First-principles data

Formula & Symmetry & System & Functional & Remark & Result & experiment \\
\hline
CdInAsS & R3m & Cd vacancy & r2SCAN+rVV10 with HSE06 band edges & further charges may be stable & (2-/-) charge transition level above the VBM 0.54 eV; (2-/-) charge transition level below the CBM 0.38 eV & - \\
Ga$_{2}$GeTe$_{4}$ & I$\bar{4}$m2, No. 119 & - & GGA-PBEsol & - & ΔE$_{f}$ -0.08 eV/atom & - \\
Ba$_{4}$PdSI$_{2}$ & P2/m, No. 10 & - & HSE & - & max. abs. magnetic moment per Ba atom (within atomic spheres) 0.10 Bohr magnetons & - \\
Pa-3 MgSe2(110) on Im-3 CoSb3(110) & - & - & r2SCAN+rVV10 with HSE06 band edges & - & valence band offset ΔE$_{v}$ (positive if lower in CoSb$_{3}$) -1.07 eV; conduction band offset ΔE$_{c}$ (positive if lower in CoSb$_{3}$) 0.81 eV & - \\
K2Cr2O7 & P-1 & - & r²SCAN & - & average volume per atom 16.4 A^3/atom & volume = 16.50 Å³/atom (296 K, diffraction) \\
tin(II) bromide & P6$_{3}$/m, No. 176 & - & HSE & - & theoretical E$_{g}$ (direct) 3.19 eV; theoretical E$_{gap}$ with SO coupling 3.11 eV; theoretical lowest direct bandgap including spin-orbit interaction 3.11 eV & SnBr2 (Pnma): band gap = 3.5 eV (single crystal, 300 K, optical absorption), band gap = 3.4 eV (powder, 300 K, diffuse reflectance) \\
InNbSeS & P3m1, No. 156 & - & r²SCAN & - & resistivity–mean free path product along the worst axis 36.7 ×10⁻¹⁶ Ω m² & - \\
La$_{4}$GeTeSe$_{2}$ & I4/mmm, No. 139 & - & GGA-PBEsol & - & average volume per atom 29.3 A^3/atom & - \\
AuSi & Immm, No. 71 & - & r²SCAN & - & wavenumber of the lowest-lying optical phonon at the Brillouin zone centre (negative if imaginary) 44.64 cm⁻¹ & - \\
CdHgZn$_{4}$S$_{6}$ & P3m1, No. 156 & - & TPSS & doubtful: it includes the strain energy of another functional's geometry & ΔE$_{f}$ -0.60 eV/atom & - \\
β-gallium(III) selenide & - & -0.8% biaxial strain in the (001) plane & r²SCAN & - & d$_{max}$ from Ga to its first coordination shell 2.462 Å; strain perpendicular to the (001) plane 0.248 % & - \\
KAg2BiCl6 & R-3 & - & HSE06+BSE & - & binding energy of the lowest Q = 0 exciton 0.938 eV; E$_{X}$ (lowest bright state) 3.445 eV; refractive index at λ = 589 nm from the Bethe–Salpeter equation 2.021 & - \\
Ba$_{3}$SbP & P2$_{1}$/c, No. 14 & - & r2SCAN+rVV10 and r2SCAN & - & ν of the strongest IR band 204 cm⁻¹; infrared intensity I$_{IR}$ of the strongest IR-active phonon 560 km/mol; total IR intensity 1988 km/mol; highest polar LO phonon frequency 244 cm⁻¹ & - \\
BaSb$_{2}$O$_{6}$(11$\bar{2}$0) covered by TaBO$_{4}$(110) & - & - & r2SCAN+rVV10 & - & interfacial work of separation 1.58 J/m²; closest atomic contact across the interface 1.88 Å; interfacial dipole energy 1.02 eV & - \\
Zr$_{2}$PdGe$_{2}$ & P4/mbm, No. 127 & neutral boron interstitial defect, 30-atom cell, from the pure elements & MACE-MPA-0 (machine-learned potential) & - & defect formation energy 0.16 eV & - \\
InSbS$_{3}$ & Pnma, No. 62 & - & r²SCAN & - & S rms displacement ⟨u²⟩^(1/2) per Cartesian component at 0 K 5.3 pm; S rms displacement ⟨u²⟩^(1/2) per Cartesian component at 300 K 10.9 pm; In rms displacement ⟨u²⟩^(1/2) per Cartesian component at 0 K 4.2 pm; In rms displacement ⟨u²⟩^(1/2) per Cartesian component at 300 K 11.1 pm; Sb rms displacement ⟨u²⟩^(1/2) per Cartesian component at 0 K 4.4 pm; Sb rms displacement ⟨u²⟩^(1/2) per Cartesian component at 300 K 12.7 pm & - \\
As$_{2}$O$_{2}$Te & I4/mmm, No. 139 & - & r²SCAN & - & electronic DOS in a window of about ±0.2 eV centered on the Fermi energy 0.131 states/eV per atom & - \\
FeSnWO$_{6}$ & C2/c, No. 15 & - & r2SCAN+U & without LO-TO splitting & highest phonon wavenumber at q = 0 (without LO–TO splitting) 836 cm⁻¹ & - \\
Au$_{3}$SbS$_{3}$ & R3c, No. 161 & free carriers (electrons) & HSE06+SOC & - & maximum power factor per unit relaxation time (PF/τ) at 300 K 12 ×10¹⁰ W/(m K² s); maximum power factor per unit relaxation time (PF/τ) at 600 K 29 ×10¹⁰ W/(m K² s); maximum power factor per unit relaxation time (PF/τ) at 900 K 41 ×10¹⁰ W/(m K² s) & - \\
CoIr$_{3}$Sb$_{4}$Te$_{4}$ & R3, No. 146 & -2.4% biaxial strain in the (0001) plane & GGA-PBEsol & - & average volume per atom 20.7 A^3/atom & - \\
SrLaAuSn & F$\bar{4}$3m, No. 216 & - & r²SCAN & - & average Bader volume of Sr 19.6 Å^3; average Bader volume of La 25.0 Å^3; average Bader volume of Au 34.5 Å^3; average Bader volume of Sn 40.4 Å^3 & - \\
zincite (zinc oxide) & - & - & GGA-PBEsol & - & longitudinal sound speed 5.90 km/s; transverse sound velocity v$_{t}$ 2.66 km/s; T$_{D}$ 392 K & longitudinal speed of sound = 6400 m/s (hexagonal, point group 6mm, single crystal, extensional mode), transverse speed of sound = 3 km/s, Debye temperature = 416 K \\
AgZnScSe3 & Cm & on the lattice of AgZnGaSe3 & GGA-PBEsol & - & theoretical minimum direct energy gap 1.294 eV & - \\
ZB indium phosphide & - & - & G₀W₀@r2SCAN (with r2SCAN's spin-orbit coupling added) & - & theoretical difference between the direct and fundamental band gaps (G0W0+SOC) 0.00 eV & - \\
Ga2GeSe & I-42d & - & r²SCAN & - & mean force-constant self-term for Ga 130 N/m; mean force-constant self-term for Ge 185 N/m; mean force-constant self-term for Se 111 N/m & - \\
BaGe$_{2}$P$_{2}$ & P4$_{2}$mc, No. 105 & - & r²SCAN & signs depend on the cell's orientation & ionic part of the EO coefficient r$_{33}$ -0.44 pm/V; ionic part of the EO coefficient r$_{51}$ -0.19 pm/V; ionic part of the EO coefficient r$_{13}$ 0.19 pm/V & - \\
InAlSb$_{2}$(112) slab & P$\bar{4}$m2, No. 115 & - & r²SCAN & - & ΔE$_{ads}$ of undissociated CH$_{4}$ at the r²SCAN level -0.09 eV & - \\
Tl$_{3}$Y$_{2}$BiSe$_{6}$ & C2/m, No. 12 & - & r2SCAN+rVV10 & - & bismuth 6p occupation number per atom 2.2; selenium 4p occupation number per atom 4.6; barycentre of the filled part of the Se 4p band referenced to the valence band edge E$_{v}$ -2.59 eV & - \\
α-titanium aluminum carbide 312 & - & - & optB88-vdW & - & longitudinal sound speed 8.78 km/s; transverse sound velocity v$_{t}$ 5.46 km/s; T$_{D}$ 766 K & longitudinal speed of sound = 8880 m/s, or 8.88 km/s (312 MAX phase), transverse speed of sound = 5.44 km/s (polycrystal, ultrasonic pulse-echo), Debye temperature = 765 K (312 MAX phase, calorimetric) \\
BaIrSi$_{3}$ & I4mm, No. 107 & - & r²SCAN & - & DOS at the Fermi level (SOC included) 0.37 per eV per atom & - \\
Nb$_{6}$InBi & Pm$\bar{3}$, No. 200 & - & GGA-PBEsol & - & electronic DOS in a window of about ±0.2 eV centered on the Fermi energy 1.326 states/eV per atom & - \\
rock salt lithium fluoride & - & - & r²SCAN & - & shear modulus 58 GPa; Young's modulus 139 GPa & shear modulus = 48.5 GPa, Young's modulus = 116 GPa (cubic, polycrystal, 293 K, isotropic average from single-crystal data) \\